{"formula": "CeSiO4 (I41/amd, Z = 4, 295 K, synchrotron powder XRD)", "source": "measured", "cell volume V [Å³]": 298.9}
{"formula": "NaSmSe2O7 (P21/c, 44 atoms per cell, diffraction)", "source": "measured", "cell volume V [Å³]": 609.4}
{"formula": "Ba2YCu3O7 (Pmmm, 13 atoms per cell, diffraction)", "source": "measured", "cell volume V [Å³]": 172.1}
{"formula": "SrV3O7 (Pmmn, Z = 2, 150 K, diffraction)", "source": "measured", "cell volume V [Å³]": 294.4}
{"formula": "Ba3ZrRu2O9 (P63/mmc, Z = 2, diffraction)", "source": "measured", "cell volume V [Å³]": 412.7}
{"formula": "Mg3Al2Si3O12 (Ia-3d, 160 atoms per cell, 30 K, diffraction)", "source": "measured", "cell volume V [Å³]": 1497}
{"formula": "LuOOH (tetragonal, P-421m, 16 atoms per cell)", "source": "measured", "cell volume V [Å³]": 159.2}
{"formula": "Gd3Si2Ni (Pnma, Z = 4, diffraction)", "source": "measured", "cell volume V [Å³]": 535.6}
{"formula": "TiAs2O7 (P21/c, Z = 4, 298 K, diffraction)", "source": "measured", "cell volume V [Å³]": 539.6}
{"formula": "BeS (sphalerite, F-43m, 8 atoms per cell, 298 K)", "source": "measured", "cell volume V [Å³]": 115.1}
{"formula": "Sr2ScFeO5 (Ima2, 36 atoms per cell, 295 K, powder XRD)", "source": "measured", "cell volume V [Å³]": 515.4}
{"formula": "PuGe2 (ThSi2 type, I41/amd, 12 atoms per cell)", "source": "measured", "cell volume V [Å³]": 232.4}
{"formula": "EuTe (Fm-3m, 8 atoms per cell)", "source": "measured", "cell volume V [Å³]": 287.2}
{"formula": "C4H8O5N2 (Pnma, 76 atoms per cell, 270 K, diffraction)", "source": "measured", "cell volume V [Å³]": 704}
{"formula": "LiGdO2 (Pnma, 16 atoms per cell, diffraction)", "source": "measured", "cell volume V [Å³]": 208.2}
{"formula": "GaCl2 (Pnna, 24 atoms per cell, diffraction)", "source": "measured", "cell volume V [Å³]": 670}
{"formula": "BP (zinc blende, F-43m, Z = 4, powder, X-ray diffraction)", "source": "measured", "cell volume V [Å³]": 93.3}
{"formula": "MgCr2O4 (cubic spinel, Fd-3m, 56 atoms per cell, powder XRD)", "source": "measured", "cell volume V [Å³]": 578.6}
{"formula": "ZnSe (zinc blende, F-43m, Z = 4)", "source": "measured", "cell volume V [Å³]": 180.4}
{"formula": "LaPt5 (P6/mmm, 6 atoms per cell, polycrystal, X-ray diffraction)", "source": "measured", "cell volume V [Å³]": 110.3}
{"formula": "ZnMoH8C4N2O4F4 (P3121, 72 atoms per cell, 153 K, diffraction)", "source": "measured", "cell volume V [Å³]": 743.1}
{"formula": "ZrSbRh (F-43m, Z = 4)", "source": "measured", "cell volume V [Å³]": 245.4}
{"formula": "Li2TiF6 (Li2ZrF6 type, P-31m, Z = 1, high-pressure phase)", "source": "measured", "cell volume V [Å³]": 93.84}
{"formula": "Ca3PN (Pnma, 20 atoms per cell, powder X-ray diffraction)", "source": "measured", "cell volume V [Å³]": 422.2}
{"formula": "NaFe3(SO4)2(OH)6 (natrojarosite, R-3m, hexagonal axes, 78 atoms per cell, synthetic, 200 C sample)", "source": "measured", "cell volume V [Å³]": 769}
{"formula": "KBiSe2 (R-3m, hexagonal axes, 12 atoms per cell, 298 K, diffraction)", "source": "measured", "cell volume V [Å³]": 362.7}
{"formula": "MgB2 (AlB2 type, P6/mmm, 3 atoms per cell)", "source": "measured", "cell volume V [Å³]": 28.99}
{"formula": "PbS (Fm-3m, Z = 4, 250 K, diffraction)", "source": "measured", "cell volume V [Å³]": 208.5}
{"formula": "CoS (NiAs type, P63/mmc, Z = 2, composition may deviate from nominal)", "source": "measured", "cell volume V [Å³]": 50.95}
{"formula": "RbInP2O7 (P21/c, 44 atoms per cell, 293 K, diffraction)", "source": "measured", "cell volume V [Å³]": 645}
{"formula": "SiCl2 (C2/c, Z = 24, 293 K, diffraction)", "source": "measured", "cell volume V [Å³]": 2185}
{"formula": "AuSeCl7 (P21/c, 36 atoms per cell, diffraction)", "source": "measured", "cell volume V [Å³]": 995}